Computed values

When WC-type CrC in P-6m2 is calculated with r2SCAN meta-GGA, the density of electronic states at ε_F is 0.30 per eV per atom.
We ran r2SCAN+U on AlSc4LiO8 in P63mc (treated as non-magnetic) and found that its formation energy from the elements is -3.60 eV per atom.
When Ag2Zn in I4/mmm is calculated with r2SCAN meta-GGA, the position of the reflectivity dip is 420 nm and the reflectance at the dip is 42 %.
We ran r2SCAN+U on a neutral barium vacancy in Ni7Ba2F18 in P-1 (under barium-rich conditions) and found that its total magnetic moment change ΔM is -0.1 μB.
When Na4CaSi2Te6 in C2 is calculated with r2SCAN+rVV10 shifted to the HSE06 gap, the static refractive index n(0) is 2.45, the ε_inf is 6.02, the refractive index at 589 nm is 2.66, the long-wavelength Δn is 0.199, the Δn(589 nm) is 0.253 and the energy at which direct absorption first reaches 1 per micrometre is 2.99 eV.
When Ge5NbOF15 in P1 is calculated with HSE06 hybrid DFT, the computed E_gap is 4.66 eV.
When InY2Ge in P21/m is calculated with r2SCAN meta-GGA, the Ge NQCC (absolute value) is 21.8 MHz and the highest ν_NQR(Ge) is 3.34 MHz.
We ran r2SCAN+rVV10 on Bi2LaRb3Te6 in C2/m and found that its centroid of the occupied Bi 6s PDOS (E_VBM = 0) is -10.05 eV, its number of electrons in occupied 6p states per Bi atom is 2.5, its number of electrons in occupied 5s states per Te atom is 1.8, its centroid of the occupied Te 5s PDOS (E_VBM = 0) is -9.62 eV, its number of electrons in occupied 5p states per Te atom is 4.7 and its centroid of the occupied Te 5p PDOS (E_VBM = 0) is -1.10 eV.
When MnNiMgF6 in Pmn21 is calculated with r2SCAN+U, the crystallographic density D_x is 3.96 g/cm^3 and the E_hull (compound itself excluded from the hull) is 9 meV/atom.
We ran r2SCAN+D3(BJ)-ATM on ilmenite-type zinc metatitanate in R-3 ((0001) biaxial strain, ε = +1.2%) and found that its strain energy E_s is 3.914 meV/atom and its direction-averaged in-plane stress σ_ip (positive for tension) is 5.067 GPa.
When a neutral gold vacancy in AuNiV2 in P4/mmm (simulation box of 32 atoms) is calculated with r2SCAN meta-GGA, the density of states N(E) averaged over approximately E_F ± 0.4 eV is 1.005 states/eV per atom.
When enargite Cu3AsS4 is calculated with DFT-LDA, the computed maximum bandgap in the neighbourhood of the Fermi energy is 0.867 eV and the computed energy gap between occupied and unoccupied states is 0.052 eV. Experiment gives it a band gap of 1.24 eV.
When TaAgS3 in P-1 is calculated with r2SCAN meta-GGA, the formation energy from the elements is -0.81 eV per atom.
When TmCuPb in P63mc is calculated with r2SCAN meta-GGA, the ρλ product along the least favorable axis is 120 ×10⁻¹⁶ Ω m².
We ran vdW-DF-cx on Ni2Lu3O6 in I4/mmm (constrained to the La3Ni2O6 lattice) (remark: doubtful) and found that its spin polarisation in the vicinity of the Fermi level is -6.47 % and its maximum site-projected spin moment is 0.127 μB.
We ran r2SCAN meta-GGA on CdLaSbO in P4/nmm and found that its electron band mass is 1.10 m_e.
We ran GGA-PBEsol on Tl2H2I3Br in Fmm2 and found that its lowest optical phonon frequency at Γ (imaginary shown as negative) is 19.68 cm-1, its mean clamped-ion dielectric constant is 5.686 and its n_∞ (orientational average) is 2.385.
When potassium orthostannate in P-1 is calculated with r2SCAN meta-GGA, the effective mass m_n* for electrons 15° away from [1−11] is 0.47 m_e, the effective mass m_n* for electrons 16° away from [10−1] is 0.48 m_e and the electron effective mass at 17° from the b axis is 0.49 m_e.
When NaHTe in P21/m is calculated with AM05, the lowest optical phonon frequency at Γ (imaginary shown as negative) is 43.06 cm-1.
We ran r2SCAN+rVV10 on Na4GeSe4·14H2O in C2 and found that its energy above hull (E_hull) is 0.0 meV/atom, its cohesive energy (E_coh) is 3.52 eV per atom and its crystallographic density D_x is 2.29 g/cm^3. In experiments on Na4GeSe4(H2O)14 (monoclinic), the density is 2.173 g/cm³ (calculated from X-ray cell).
We ran HSE06+SOC on conduction-band electrons in potassium aurate in Pmmm and found that its S at carrier concentration 1e+18 cm⁻³ and T = 600 K is -651 μV K⁻¹, its S at carrier concentration 1e+19 cm⁻³ and T = 600 K is -454 μV K⁻¹, its S at carrier concentration 1e+20 cm⁻³ and T = 600 K is -261 μV K⁻¹ and its S at carrier concentration 1e+21 cm⁻³ and T = 600 K is -110 μV K⁻¹.
When AlPt in P4/nmm is calculated with DFT-LDA, the density of states N(E) averaged over approximately E_F ± 0.2 eV is 0.268 states/eV per atom, the average Fermi velocity is 10.17 10⁵ m/s, the directionally averaged bare plasma frequency is 7.377 eV, the ab-plane unscreened plasma frequency is 7.441 eV, the intraband plasma energy for polarisation parallel to the c axis is 7.248 eV and the direction-averaged ρλ is 9.815 10⁻¹⁶ Ω m².
We ran r2SCAN meta-GGA on PtMgCa2O6 in P21/c and found that its mean atomic volume is 11.5 Å^3/atom.
We ran r2SCAN+U+rVV10 on Ni(BF4)F in Pnma and found that its mean atomic volume is 12.1 Å^3/atom.
We ran r2SCAN meta-GGA on La2BaTe3 in P-3m1 and found that its plasma energy ħω_p is 2.7 eV, its rms Fermi velocity is 0.45 ×10⁶ m/s, its logarithmic average phonon frequency ω_log is 9.5 meV, its root-mean-square phonon energy ħω_2 weighted by electron–phonon coupling is 11 meV, its product λ⟨ω²⟩ of electron-phonon coupling strength and mean-square phonon energy is 36 meV² and its median phonon energy weighted by α²F(ω)/ω is 9.4 meV.
We ran AFQMC on rubidium hydrogen sulfide in P21/m and found that its cohesive energy (E_coh) is 2.991 eV per atom.
We ran r2SCAN+U on RbBaPuBr6 in P-31c and found that its principal component of the electric field gradient at the rubidium site is 0.79 ×10²¹ V/m², its asymmetry parameter η of the Rb EFG tensor is 0.17, its Rb NQCC (absolute value) is 2.56 MHz, its highest ν_NQR(Rb) is 1.28 MHz, its principal component of the electric field gradient at the barium site is 4.69 ×10²¹ V/m² and its asymmetry parameter η of the Ba EFG tensor is 0.07.
We ran r2SCAN meta-GGA on AlIn8Ca2 in P4/mmm and found that its L* value is 91, its a* value is 1, its b* coordinate in CIELAB colour space is 1 and its C* value in CIELAB color space is 1.
When SnZn7Cu16Si8Te16S16 in P2 is calculated with r2SCANh, the computed SOC-corrected band gap is 1.55 eV, the crystallographic density D_x is 5.11 g/cm^3 and the E_hull (compound itself excluded from the hull) is 64 meV/atom.
When Fm-3m SrS(100) on R-3m Sb2Te3(0001) is calculated with r2SCAN+rVV10, the work of separation is 0.320 J m-2, the minimum atom–atom distance between film and substrate is 3.50 angstrom and the interface dipole barrier is -0.371 eV.
When Zn2BrCl3 in Pmm2 is calculated with r2SCAN+rVV10, the elastic tensor component C11 is 64.6 GPa, the elastic tensor component C12 is 3.0 GPa, the elastic tensor component C13 is 14.1 GPa, the elastic tensor component C22 is 60.6 GPa, the elastic tensor component C23 is 13.5 GPa and the elastic tensor component C33 is 20.5 GPa.
We ran r2SCAN with HSE06 band edges on an oxygen vacancy in CaSr3O4 in Cmmm (most favourable growth environment for this defect, position 4i, (x, y, z) = (0, 0.26, 0)) (remark: further charges may be stable) and found that its defect formation energy at mid-gap is -0.49 eV.